Computed values

## RbBaSb in P63/mmc, temperature: 300
Boltzmann equation in PET-MAD, on a structure that the potential relaxed and DFT didn't results
mean lattice thermal conductivity at 300 K by the Boltzmann equation in a learned potential: 0.99 W/(m K)
lattice thermal conductivity in its best direction at 300 K by the Boltzmann equation in a learned potential: 1.02 W/(m K)
lattice thermal conductivity in its worst direction at 300 K by the Boltzmann equation in a learned potential: 0.97 W/(m K)
ratio of the best direction's lattice thermal conductivity to the worst's at 300 K by the Boltzmann equation in a learned potential: 1.05
mean lattice thermal conductivity with one isotope of each element at 300 K by the Boltzmann equation in a learned potential: 0.99 W/(m K)
mean width of the phonons, as a share of their frequency, at 300 K by the Boltzmann equation in a learned potential: 3.8 %

## LiNbTeO5 in P21
r²SCAN results
density: 4.66 g/cm³
energy above competing phases: 6 meV/atom
cohesive energy: 5.20 eV/atom

## Mg2SiO4 in Fd-3m, +0.8% biaxial strain in the (001) plane
rigid-ion Morse (force field) results
volume: 9.8 Å³ per atom
experiment: unstrained Mg2SiO4 (Fd-3m): volume 9.36 Å³/atom (diffraction)

## HfZr3Se4Te4, freestanding sheet
PBEsol results
remark: doubtful
work function: 4.96 eV